Computed values

* half-Heusler HfNiSn (space group F-43m): DFT (PBEsol) (remark: without LO-TO splitting) highest zone-center phonon frequency 230 cm⁻¹
* hexagonal close-packed Li: DFT (PBEsol) (remark: without LO-TO splitting) highest zone-center phonon frequency 325 cm⁻¹
* half-Heusler LiZnP, -2.25% uniaxial strain along [111]: DFT (PBEsol) (remark: without LO-TO splitting) highest zone-center phonon frequency 401 cm⁻¹ [experimental value: unstrained LiZnP (F-43m): highest zone-centre phonon 363 cm⁻¹ (Raman scattering)]
* cubic SrCl2: DFT (PBEsol) (remark: without LO-TO splitting) highest zone-center phonon frequency 180 cm⁻¹
* Cu3Au-type ZrIr3: DFT (PBEsol) (remark: without LO-TO splitting) highest zone-center phonon frequency 212 cm⁻¹
* rock-salt SnTe (space group Fm-3m, no. 225): DFT-LDA (remark: without LO-TO splitting) highest zone-center phonon frequency 39 cm⁻¹ [experimental value: zone-centre TO phonon 3.2 meV, or 25.8 cm⁻¹ (rock salt, 4 K)]
* Ru2Ir (space group P-3m1): PET-OMAD-S (machine-learned potential) (remark: without LO-TO splitting) highest zone-center phonon frequency 235 cm⁻¹
* CsHfOF3 (space group Pmmm, no. 47): r2SCAN+rVV10 (remark: without LO-TO splitting) highest zone-center phonon frequency 550 cm⁻¹
* cubic BaSnO3 (space group Pm-3m, no. 221): DFT (PBE) (remark: without LO-TO splitting) highest zone-center phonon frequency 581 cm⁻¹ [experimental value: highest zone-centre phonon 723 cm⁻¹ (cubic perovskite, single crystal, LO3 mode, flux-grown, far-IR spectroscopy)]
* ZnBr3Cl (space group P2_1/m, no. 11): r2SCAN+rVV10 (remark: without LO-TO splitting) highest zone-center phonon frequency 250 cm⁻¹
* K2CaF4 (space group I4/mmm, no. 139): DFT (PBEsol) (remark: without LO-TO splitting) highest zone-center phonon frequency 455 cm⁻¹
* NaSrAs (space group P-62m, no. 189): DFT (PBEsol) (remark: without LO-TO splitting) highest zone-center phonon frequency 217 cm⁻¹